Q: What does r2SCAN+rVV10 give for melt-quenched amorphous SiO₂-La₂O₃ (molar ratio 73.4:26.6) (remark: a learned potential made the glass)?
A: The mass density ρ_m is 4.309 g/cm³, the E is 72.203 GPa, the average cation coordination number is 5.390, the mean bond length is 2.138 angstrom and the formation energy per atom is -3.356 eV atom⁻¹.

Q: What does r2SCAN meta-GGA give for the cubic TiMnFe₄ (210) surface [F4̄3m]?
A: The surface formation energy is 2.40 J m⁻².

Task: estimate the r2SCAN meta-GGA result for monoclinic Sr₃BiV₃O₁₂ [C2/m].
Answer: V_zz(Bi) -16.9 ×10²¹ V/m², Bi-site field-gradient asymmetry parameter 0.65, Bi NQCC (absolute value) 172 MHz and Bi NQR frequency ν_NQR (highest line) 27.7 MHz

Q: What does r2SCAN+U give for CoGa2TeO6 [C2/c]?
A: The V_zz(Co) is -11.0 ×10²¹ V/m², the Co-site field-gradient asymmetry parameter is 0.36, the Co NQCC (absolute value) is 112 MHz, the Co NQR frequency ν_NQR (highest line) is 23.7 MHz, the V_zz(Ga) is 4.47 ×10²¹ V/m² and the Ga-site field-gradient asymmetry parameter is 0.87.

Task: estimate the r2SCAN+rVV10 result for C13H18N2O4S [P-1].
Answer: hole effective mass at 2° from the normal to the ac plane 9.0 m0 and effective mass of holes at 2° to the a-axis 31 m0

Q: What does r2SCAN+rVV10 give for Ag3NbTe2S2 [Cmm2] (at 300 K)?
A: The phonon thermal conductivity is 2.1 W m-1 K-1, the lattice thermal conductivity κ_l in the absence of isotopic disorder is 2.1 W m-1 K-1, the polycrystalline lattice thermal conductivity (100 nm grain size) is 1.1 W m-1 K-1, the lattice thermal diffusivity is 1.5 mm²/s, the heat capacity at constant volume (C_v) is 1.34 MJ/(m³ K) and the heat-capacity-weighted anharmonic phonon linewidth as a percentage of frequency is 3.1.

Task: estimate the r2SCAN meta-GGA result for orthorhombic Mg₂Pd₃In₅ [Cmc2₁].
Answer: ⟨q_Bader⟩(Mg) 1.55 e, ⟨q_Bader⟩(Pd) -1.26 e and ⟨q_Bader⟩(In) 0.14 e

Task: estimate the DFT (PBEsol) result for tetragonal perovskite PTO ((100) in-plane biaxial strain of +1%).
Answer: lowest zone-center optical phonon frequency (negative if imaginary) 93.18 cm-1, average lattice thermal conductivity at room temperature 4.568 W m-1 K-1, κ_ph(300 K) perpendicular to the c axis 5.321 W m-1 K-1, c-axis phonon thermal conductivity κ_ph at room temperature 3.061 W m-1 K-1 and average κ_L at room temperature (isotopically pure) 4.577 W m-1 K-1
Experimentally, unstrained PbTiO3 (P4mm) has a thermal conductivity of 2 W/(m K) (single crystal) and a thermal conductivity of 5.03 W/(m K) (300 K).